When Ba$_{2}$Mg (No. 62) is calculated with DFT-r2SCAN, the volume is 49.1 Å³ per atom. When C$_{12}$H$_{8}$MnN$_{2}$O$_{4}$ (No. 15) is calculated with r2SCAN+rVV10, the highest phonon frequency is 3251 cm-1, the mean phonon frequency is 1019 cm-1, the Debye temperature of the mean phonon frequency is 1955 K, the widest phonon gap is 1512 cm-1, the zero point energy is 189.5 meV/atom and the isochoric specific heat at 298 K is 0.916 J/(g K). When Na$_{2}$SrNp$_{2}$O$_{7}$ (No. 139) is calculated with DFT-r2SCAN, the formation energy is -2.95 eV per atom. When p-type transport in Sr$_{4}$Bi$_{6}$O$_{19}$ (No. 197) is calculated with r2SCAN + spin-orbit coupling (remark: The undoped crystal's own electrons and holes change the coefficient by 10 μV/K or more up to 10¹⁹ per cm³ at 600 K and up to 10²⁰ at 900 K, and the second set's often at heavier doping and lower temperature too. Those values, of which some even have their sign reversed, hang on the gap, and on giving electrons and holes the same relaxation time. r2SCAN usually makes a gap too narrow. HSE06 gives these bands a gap of 1.57 eV; The holes are so heavy that they may hop rather than move in bands, which the calculation assumes), the Seebeck coefficient at 900 K (doping 1e+18 per cm³) is -394 μV/K, the Seebeck coefficient at 900 K (doping 1e+19 per cm³) is -443 μV/K, the Seebeck coefficient at 900 K (doping 1e+20 per cm³) is 48 μV/K and the Seebeck coefficient at 900 K (doping 1e+21 per cm³) is 209 μV/K. We ran DFT-r2SCAN on a C–Cl defect pair (CAl–ClO) in α-aluminium oxide (remark: C_Al–Cl_O can rearrange into a lower defect) and found that its binding energy (positive if they attract) (C_Al(+1) + Cl_O(+1) → C_Al–Cl_O(+2)) is 0.76 eV, its binding energy (positive if they attract) (C_Al(0) + Cl_O(+1) → C_Al–Cl_O(+1)) is 1.46 eV and its binding energy (positive if they attract) (C_Al(-1) + Cl_O(+1) → C_Al–Cl_O(0)) is 1.91 eV. When YMg$_{4}$ (No. 87) is calculated with DFT-r2SCAN, the shear modulus is 16.9 GPa, the Young's modulus is 44.5 GPa, the Poisson ratio is 0.32, the density is 2.51 g/cm³, the hydrostatic bulk modulus is 40.1 GPa and the universal anisotropy index is 9.4. We ran DFT-r2SCAN on Sr$_{6}$Ag$_{5}$Sn (No. 65) and found that its permittivity at 633 nm (ε1) is -4.5 and its permittivity at 633 nm (ε2) is 8.2. When amorphous W56Mo44 is calculated with DFT-r2SCAN (remark: a learned potential made the glass), the density is 14.78 g/cm³, the mean coordination is 13.0, the mean bond length is 2.892 Å and the formation energy is 0.383 eV/atom. When cubic perovskite SrVO$_{3}$ is calculated with DFT (LDA) (remark: doubtful), the volume is 10.8 Å³ per atom. Experiment gives it a volume of 11.32 Å³/atom (diffraction). We ran r2SCAN+rVV10 on Cs$_{2}$Cd$_{3}$Te$_{4}$ (No. 72) and found that its elastic constant (C44) is 11.9 GPa, its elastic constant (C55) is 9.7 GPa and its elastic constant (C66) is 13.0 GPa. When MnNi$_{4}$Zn$_{3}$ (No. 166) is calculated with DFT-r2SCAN, the states at the Fermi level per eV per atom of its element (Mn 3d) is 0.22, the states at the Fermi level per eV per atom of its element (Ni 3d) is 0.28 and the states at the Fermi level per eV per atom of its element (Zn 3d) is 0.008. We ran DFT-r2SCAN on Cu$_{2}$Al (No. 63) and found that its formation energy is -0.23 eV per atom. When Cu2Al (phase not stated) is measured, the formation enthalpy is -16.5 kcal/mol (298 K).